Simulation summary

## Zn2GeSiN4 (space group I-42m), under uniaxial strain of -2% in the [001] direction
evGW0@r2SCAN results
computed smallest direct gap: 3.657 eV

## CsRbY2O4 (space group P-6m2)
HISS results
computed smallest direct gap: 5.441 eV

## NbSbP2O10 (space group P4mm), biaxial ε∥ = +0.8%, (001) plane
r²SCAN results
computed smallest direct gap: 2.091 eV

## CdHg2ZnTe4 (space group P-4m2), biaxial ε∥ = -1%, (110) plane
B1WC results
computed smallest direct gap: 0.667 eV

## Ge3SiO8 (space group C2/m)
BLYP results
computed smallest direct gap: 2.162 eV

## CdZn4Se4Te (space group R3m), +1.6% biaxial strain in the (11-20) plane, other dimensions held
HSE06 results
computed smallest direct gap: 0.525 eV
energy relative to the unstrained cell: 5.166 meV/atom
mean in-plane stress, positive in tension: 1.972 GPa

## BaAgPO4 (space group I-4)
HSE06 results
computed smallest direct gap: 4.494 eV

## 3R-MoS2 (space group R3m), +1% uniaxial strain along [0001]
DSH results
computed smallest direct gap: 2.183 eV

## chalcopyrite ZnGeAs2 (space group I-42d), at p = 1 GPa
r2SCAN0 results
computed smallest direct gap: 1.873 eV
experiment: ZnGeAs2 (chalcopyrite, I-42d) at ambient pressure: band gap = 1.15 eV (at Γ)

## SrZnOTe (space group P63mc), +1.5% biaxial strain in the (10-10) plane, other dimensions held
LDA results
computed smallest direct gap: 1.548 eV

## LuInV2O8 (space group I-4)
DD-RSH-CAM results
computed smallest direct gap: 4.587 eV

## Sr2AgO2I (space group R-3m)
HSE06 results
computed smallest direct gap: 3.855 eV

## C12H6N2O2S (space group P21/c), at p = 4 GPa
HSE06+D3 results
computed smallest direct gap: 3.036 eV
hole mass (harmonic mean over directions): 1.773 m_e

## Cs2SeF4Cl2 (space group I4/m)
HSE06 results
computed smallest direct gap: 3.883 eV

## RbKCdO2 (space group I4mm)
PBEsol+U results
computed smallest direct gap: 1.688 eV

## MgPb2SnS4 (space group C2/m)
r²SCAN results
computed smallest direct gap: 1.054 eV

## ZnO (001) surface (space group Pbca), d_slab = 8.4 Å
HSE06 results
computed smallest direct gap: 2.800 eV
experiment: bulk ZnO (P63mc): band gap = 3.44 eV (0 K, direct)

## InAlPAs (space group P3m1), -1.5% uniaxial strain along [1-100]
HSE06 results
computed smallest direct gap: 1.552 eV
hole mass (harmonic mean over directions): 0.246 m_e
energy relative to the unstrained cell: 1.763 meV/atom
uniaxial stress, positive in tension: -1.530 GPa

## Cu2CdSnSSe3 (space group Cm)
HSE06 results
computed smallest direct gap: 0.812 eV
hole mass (harmonic mean over directions): 0.248 m_e

## Tl4AgBr3I2 (space group C2/m), cell parameters taken from Tl4InBr3I2
HSE06 results
computed smallest direct gap: 3.371 eV

## B3PSb2 (space group P3m1)
LDA results
remark: doubtful: the gap is so narrow that the bands may be crossed or inverted
computed smallest direct gap: 0.349 eV

## Al2O3 (space group R3m), under biaxial strain of +2.4% in the (10-10) plane, other dimensions fixed
GLLB-SC results
computed smallest direct gap: 6.942 eV
experiment: unstrained Al2O3 (R-3c): band gap = 8.8 eV

## CdHg3S3Te (space group Pmn21)
HSE06 results
computed smallest direct gap: 0.664 eV

## MgBeCd4Se2Te4 (space group C2), under uniaxial strain of +2% in the [010] direction
BEEF-vdW results
computed smallest direct gap: 0.791 eV

## NaRhS2 (space group R-3m)
DSH results
computed smallest direct gap: 2.519 eV

## ilmenite CdSnO3, under uniaxial strain of +2% in the [11-20] direction
PBEsol results
computed smallest direct gap: 1.110 eV
experiment: unstrained CdSnO3 (ilmenite, R-3): band gap = 3.07 eV

## BaCa2As2 (space group P-3m1), on the lattice of BaCa2P2
LDA results
computed smallest direct gap: 1.314 eV

## KSbI4 (space group C2/m), +1.5% biaxial strain in the (100) plane
DD-RSH-CAM results
computed smallest direct gap: 2.707 eV

## Hg3Zn2STe4 (space group R3m)
HSE06 results
computed smallest direct gap: 0.269 eV

## zinc-blende CdTe (space group F-43m), -0.8% uniaxial strain along [110]
DD-RSH-CAM+SOC results
computed smallest direct gap: 1.495 eV
experiment: unstrained CdTe (sphalerite, F-43m): band gap = 1.5 eV (at Γ)

## PF3 (space group P63)
DD-r2SCANH results
computed smallest direct gap: 11.01 eV

## C54 RuAl2, under uniaxial strain of -0.75% in the [010] direction
HISS results
computed smallest direct gap: 1.918 eV
energy relative to the unstrained cell: 0.837 meV/atom
uniaxial stress, positive in tension: -2.679 GPa